C5H12CuN2O4 (P-1) was studied in HSE06 hybrid DFT, where its largest absolute integrated magnetization in any Cu atomic sphere equals 0.70 Bohr magnetons. AcMn2PaO8 (I-4) was studied in HSE06 hybrid DFT, where its largest absolute integrated magnetization in any Mn atomic sphere equals 3.24 Bohr magnetons. Within HSE06 hybrid DFT, Ac4CuO7 (C2/m) is found to have a largest absolute integrated magnetization in any Cu atomic sphere of 0.62 Bohr magnetons. Within HSE06 hybrid DFT, Cs3Cu2O4 (Cmcm) is found to have a largest absolute integrated magnetization in any Cu atomic sphere of 0.68 Bohr magnetons. Tl3Zn2VF9 (P-3m1) was studied in HSE06 hybrid DFT, where its largest absolute integrated magnetization in any V atomic sphere equals 2.30 Bohr magnetons. Within HSE06 hybrid DFT, SrNi2(PO4)2 (R-3) is found to have a largest absolute integrated magnetization in any Ni atomic sphere of 1.73 Bohr magnetons. Ca2Ni3RuP4 (P-4m2) was studied in HSE06 hybrid DFT, where its largest absolute integrated magnetization in any Ni atomic sphere equals 0.55 Bohr magnetons and its largest absolute integrated magnetization in any Ru atomic sphere equals 0.25 Bohr magnetons. Au3PoO6 (C2/m) was studied in HSE06 hybrid DFT, where its largest absolute integrated magnetization in any Au atomic sphere equals 0.39 Bohr magnetons. Within HSE06 hybrid DFT, Fr2Np3O8(TeO3)2 (P-1) is found to have a largest absolute integrated magnetization in any Np atomic sphere of 0.83 Bohr magnetons. MgW2O6 (Pmn2_1) was studied in HSE06 hybrid DFT, where its largest absolute integrated magnetization in any W atomic sphere equals 0.36 Bohr magnetons. Within HSE06 hybrid DFT, Rb3OsO4(OH)2 (P2_1/m) is found to have a largest absolute integrated magnetization in any Os atomic sphere of 0.37 Bohr magnetons and a largest absolute integrated magnetization in any O atomic sphere of 0.14 Bohr magnetons. Within HSE06 hybrid DFT, Rb2Cr(SO4)2·6H2O (P2_1/c) is found to have a largest absolute integrated magnetization in any Cr atomic sphere of 3.18 Bohr magnetons. Within HSE06 hybrid DFT, K2AgMnBr6 (C2/m) is found to have a largest absolute integrated magnetization in any Mn atomic sphere of 4.29 Bohr magnetons and a largest absolute integrated magnetization in any Ag atomic sphere of 0.15 Bohr magnetons. Within HSE06 hybrid DFT, FeO (C2/m) is found to have a largest absolute integrated magnetization in any Fe atomic sphere of 3.38 Bohr magnetons. When FeO (Fm-3m) is measured, the ordered moment is 4.03 μB (for Fe, for the composition Fe₀.₉₉O, at 8 K, by neutron diffraction, on a powder). TlCoSbF6 (P3) was studied in HSE06 hybrid DFT, where its largest absolute integrated magnetization in any Co atomic sphere equals 2.63 Bohr magnetons. Ga2VI8 (C2/m) was studied in HSE06 hybrid DFT, where its largest absolute integrated magnetization in any V atomic sphere equals 2.68 Bohr magnetons.